Computed values

1. GaB2As2Sb in I-4m2: PET-OMat-S (machine-learned potential) lowest optical phonon at the zone centre (negative if imaginary) 92.54 cm⁻¹, mean lattice thermal conductivity at 300 K 48.14 W/(m K), lattice thermal conductivity across the c axis at 300 K 55.78 W/(m K), lattice thermal conductivity along the c axis at 300 K 32.85 W/(m K), mean lattice thermal conductivity at 300 K with a single isotope of each element 50.60 W/(m K)
2. Ge5Si9 in R3m, Sb incorporated on the Ge sublattice (site 4 of 5), sublattice concentration 1/15: DFT (PBE) (remark: doubtful: it includes the strain energy of another functional's geometry) substitution energy 1.20 eV
3. delta-tungsten mononitride in P-6m2, Mo incorporated on the W sublattice, sublattice concentration 1/18: SCAN (remark: doubtful: it includes the strain energy of another functional's geometry) substitution energy -0.72 eV
4. ScGaN2 in P3m1, +3% biaxial strain in the (0001) plane, other dimensions held: DFT (PBEsol) calculated band gap 1.67 eV
5. Dion–Jacobson layered perovskite CsBiNb2O7: HSE06 hybrid DFT formation energy -2.34 eV/atom
6. IrCu2 in I4/mmm: DFT (PBEsol) density of states within about 0.2 eV of the Fermi level 0.872 states/eV per atom, mean Fermi velocity 3.774 10⁵ m/s, shear modulus (Hill average) 79.21 GPa, Young's modulus (Hill average) 212.6 GPa, elastic constant C11 346.9 GPa, elastic constant C12 176.0 GPa
7. K2SiO3 (potassium metasilicate) in Cmcm: HSE06 hybrid DFT calculated band gap 5.57 eV
8. BaSrO2 in R-3m: r2SCAN meta-GGA volume 19.2 Å³/atom
9. SrMgH4 in Cmc21: optB86b-vdW density 2.61 g/cm³, energy above competing phases -3 meV/atom
10. BiMn2O6 in C2/m: r2SCAN+U formation energy -1.59 eV/atom
11. AlOBr (aluminum oxide bromide) in Pmmn: an optimally tuned hybrid with spin-orbit coupling calculated band gap 7.30 eV
12. Ni2MnO4 in Imma: r2SCAN+U (remark: the magnetic order is undecided) largest atomic moment 2.64 μB, magnetisation 0.16 T, lead of parallel spins over the best other order -48 meV per magnetic atom
13. CaBi2Se2S2 in R-3m: HSE06+D3 formation energy -0.99 eV/atom
14. MoRhAl2 in P4/mmm: DFT (PBEsol) lowest optical phonon at the zone centre (negative if imaginary) 71.60 cm⁻¹
15. NaPS3 in Cc: GW (G0W0 from r2SCAN) calculated band gap 4.34 eV
16. MgZnO2 in P-4m2, +1.6% biaxial strain in the (100) plane: GW (G0W0 from PBE) calculated smallest direct gap 3.594 eV; vs lab value: MgZnO2 (alloy, P63mc): band gap 4.5 eV (film)
17. GaAl2 in I4/mmm: r2SCAN meta-GGA net magnetic moment 0.00 μB/atom
18. Ti3Co3Ge2Si in P3, neutral Co antisite on the Ti site, 27-site supercell, all Δμ = 0 relative to the elemental phases: vdW-DF-cx (remark: doubtful: it includes the strain energy of another functional's geometry) formation energy 1.60 eV
19. NaBa4B3N6 in Im-3m: r2SCAN meta-GGA formation energy -1.18 eV/atom
20. AlBP2 in P3m1: DFT (PBEsol) lowest optical phonon at the zone centre (negative if imaginary) 120.1 cm⁻¹
21. ordered WS0.5Se1.5 in C2/m, 2D sheet, 2L: PET-MAD-S 1.6+D3(BJ) (machine-learned potential) cleavage energy 0.47 J/m2
22. BaCu2S2 in Pnma: r2SCAN meta-GGA density 5.67 g/cm³, energy above competing phases 3 meV/atom, cohesive energy 4.26 eV/atom
23. HfTiO4 in C2/m, (100) surface, 15.2 Å film: DFT (PBEsol) surface electron affinity 3.75 eV
24. CdTe (cadmium(II) telluride), +2.4% biaxial strain parallel to (001), zero out-of-plane strain: r2SCAN meta-GGA hole mass (harmonic mean over directions) 0.195 m_e, energy relative to the unstrained cell 10.21 meV/atom, mean in-plane stress, positive in tension 1.881 GPa; vs lab value: unstrained CdTe (zincblende, F-43m): hole mass 0.66 m_e
25. LaEuCo2O6 in Pmn2_1: r2SCAN meta-GGA density 7.72 g/cm³, cohesive energy 5.66 eV/atom
26. AuVCl6 in P-1: r2SCAN+rVV10 net magnetic moment 0.00 μB/atom
27. Th3Sb2Te in I4/mmm: r2SCAN+rVV10 net magnetic moment 0.00 μB/atom
28. L12-ordered Pt3Cu: r2SCAN meta-GGA (remark: doubtful) density of states within about 0.2 eV of the Fermi level 0.771 states/eV per atom
29. Cs4HgBi2 in P21/m: r2SCAN+rVV10 calculated least direct gap 1.17 eV
30. HfSnGe2O8 in Cmm2, biaxial ε∥ = -1.2%, (010) plane: mBJ calculated band gap 3.87 eV
31. Gd4Pt3Tl4 in P-43m: r2SCAN meta-GGA largest atomic moment 7.21 μB, magnetisation 1.26 T, size of the spin polarisation at Fermi level 26 %, lead of parallel spins over the best other order 33 meV per magnetic atom
32. antifluorite Li2S in Fm-3m, -3% uniaxial strain along [111], other dimensions held: DFT (PBEsol) mean distance to the nearest neighbour 2.392 Å, shortest distance from Li to its first shell of neighbours 2.392 Å, longest distance from Li to its first shell of neighbours 2.435 Å